Computed values

Calculations on an ultrathin sheet of rhombohedral moly disulfide (thickness 1 layer) with PBE+D3(BJ) yield an energy of cleavage of 0.53 J m-2.
Calculations on trigonal Li₅BCH₂ [P3̄m1, #164] with DFT (r2SCAN) yield a volume of 9.9 A^3/atom.
With DFT (r2SCAN), we obtain for tetragonal In₇Ni₂Lu [I4/mmm, #139] a volume of 21.0 A^3/atom.
Calculations on orthorhombic Pd₃K₂S₄ [Fmmm, #69] with hybrid DFT (HSE06) yield a calculated minimum direct band gap of 2.26 eV and a mass per unit volume of 4.03 g/cm3.
Calculations on cubic GaAg₂Sc [Fm3̄m, #225] with PET-OMAD-S (machine-learned potential) yield a formation energy from the elements of -0.33 eV/atom.
With r2SCAN, without spin-orbit coupling, we obtain for YInTeO6 [P321] an effective mass of electrons of 0.41 m_0.
Calculations on InAlP2 [P-4m2] (+2.4% biaxial strain in the (100) plane) with DFT (PBE) yield a harmonic average of the effective mass of holes over crystal directions of 0.244 m_0.
With r2SCANh, we obtain for La3W2N7 [Fmm2] a calculated band gap Eg of 1.51 eV.
Calculations on L11 NiCu [R-3m] with DFT (r2SCAN) yield a volume of 10.8 A^3/atom.
With vdW-DF-cx, we obtain for layered lithium niobite (under an applied pressure of 16 GPa) a harmonic average of the effective mass of holes over crystal directions of 0.611 m_0.
Calculations on tetragonal Ni₄GdAs₂ [P4₂/mnm, #136] with DFT (r2SCAN) yield a maximum on-site magnetic moment of 7.04 Bohr magnetons, a μ0M of 0.00 T, an unsigned degree of spin polarisation at EF of 0.0 % and an energy advantage of parallel spin alignment over the best alternative arrangement of -7 meV per magnetic atom.
With DFT (PBEsol), we obtain for nickeline (NiAs) [P63/mmc] (+0.75% uniaxial strain along [0001]) a basal-plane ρλ of 8.326 10⁻¹⁶ Ω m², a ρλ product along [001] of 7.733 10⁻¹⁶ Ω m², an E_strain of 0.408 meV per atom and an applied uniaxial stress (σ > 0 for tension) of 1.267 GPa.
Calculations on TmCu2ScS4 [P2/m] with DFT (r2SCAN) yield a mean specific surface energy of the Wulff polyhedron of 0.47 J m-2, a proportion of the equilibrium particle surface occupied by the dominant facet type of 42 %, an ECS flatness of 1.23, an elongation of the equilibrium morphology of 1.04, an equilibrium crystal shape (ECS) sphericity Ψ of 0.86 and an energy of formation of a 5 nm nanocrystal of -1.454 eV/atom.
Calculations on TbPdSb [P63mc] with DFT (PBE) (remark: 4f moments left out) yield a net magnetization of 0.00 μ_B/atom.
With PET-OMAD-S (machine-learned potential), we obtain for tetragonal ZrCO₄ [I4₁/amd, #141] a bulk modulus of 215 GPa.
Calculations on CsVF3 [P63/mmc] with DFT (PBE) yield a mass per unit volume of 4.21 g/cm3, a decomposition energy ΔEd (compound minus competing phases) of 84 meV per atom and a cohesion energy of 4.54 eV/atom.
With DFT (PBE), we obtain for K2S [Fm-3m] (+2% uniaxial strain along [111]) a volume of 35.1 A^3/atom. Measurements on unstrained K2S (Fm-3m) find a volume of 33.65 Å³/atom (diffraction).
With DFT (r2SCAN), we obtain for B2 AuLu a λep of 0.484 and a mean free path of electrons at 300 K of 6.325 nm.
Calculations on Rb3Ba2BiI4 [R-3m] with DFT (r2SCAN) yield a mass per unit volume of 4.21 g/cm3, a decomposition energy ΔEd (compound minus competing phases) of 1 meV per atom and a cohesion energy of 3.04 eV/atom.
Calculations on FeO [Pnma] with r2SCAN+U yield a mass per unit volume of 5.08 g/cm3. Experimentally, FeO (wüstite, NaCl type, Fm-3m) has a density of 5.7 g/cm³ (iron-deficient Fe1-xO).
With r2SCAN+rVV10, we obtain for rhombohedral PtPdTe₂ [R3m, #160] a transport spin polarisation Pt (negative for minority spin) of 0.0 %, a root mean square Fermi velocity of 8.51 10⁵ m/s, a minimum plasma frequency over all directions of 4.94 eV, a product of bulk resistivity and electron mean free path of 11.3 10⁻¹⁶ Ω m², a product of bulk resistivity and mean free path along the most favourable axis of 9.7 10⁻¹⁶ Ω m² and a highest ρλ among the transport axes of 17.0 10⁻¹⁶ Ω m².
With DFT (r2SCAN), we obtain for rhombohedral HgBaF₄ [R3̄m, #166] a calculated band gap Eg of 2.87 eV.
With PET-OMAD-S (machine-learned potential), we obtain for trigonal SnPbCdSe₃ [P3m1, #156] a lowest ω_opt(Γ) (< 0 if imaginary) of 51.56 1/cm.
Calculations on rhombohedral AlGaN₂ [R3̄m, #166] with PBEsol on HSE06 bands with spin–orbit coupling yield a one-third of the trace of the electron mobility tensor at 300 K of 544.7 cm²/(V s), a basal-plane electron mobility at 300 K of 516.4 cm²/(V s), a μe along c at 300 K of 601.2 cm²/(V s), a mean electron mobility in the plane of strain at 300 K of 558.8 cm²/(V s), an electron mobility μ⊥ (perpendicular to the strained plane, T = 300 K) of 516.4 cm²/(V s) and a hole mobility μh at 300 K (averaged over directions) of 42.10 cm²/(V s). When Al0.5Ga0.5N (alloy, P63mc) is measured, the electron mobility is 33.6 cm²/(V s) (film, doped, 1.4e+18 carriers per cm³, 295 K, Hall mobility, van der Pauw Hall effect). When Al0.5Ga0.5N (alloy, wurtzite, P63mc) is measured, the hole mobility is 2.7 cm²/(V s) (film, 2.2e+17 carriers per cm³, p-type, Mg-doped, on AlN/sapphire template).